{"compound": "Ba3Sr4In4", "space_group": "Immm", "method": "r2SCAN", "bulk elastic modulus [GPa]": 20}
{"compound": "Sr7Cu44As23", "space_group": "Fm-3m", "method": "r2SCAN", "bulk elastic modulus [GPa]": 96}
{"compound": "HfNb5", "space_group": "Cmmm", "method": "r2SCAN", "bulk elastic modulus [GPa]": 157}
{"compound": "Sc2Zr2N3", "space_group": "C2/m", "method": "r2SCAN", "bulk elastic modulus [GPa]": 179}
{"compound": "filled skutterudite LaFe4P12", "method": "r2SCAN", "bulk elastic modulus [GPa]": 164, "measured": "bulk modulus 150 GPa (powder, high-pressure synchrotron XRD)"}
{"compound": "Ca6Zn2N", "space_group": "Fm-3m", "method": "r2SCAN", "bulk elastic modulus [GPa]": 32}
{"compound": "C5H13Cl3N2Mn", "space_group": "P21", "method": "SevenNet-0+D3(BJ) (machine-learned potential)", "bulk elastic modulus [GPa]": 15}
{"compound": "ZnIn2Se2S2", "space_group": "Cmm2", "method": "PBEsol", "bulk elastic modulus [GPa]": 41}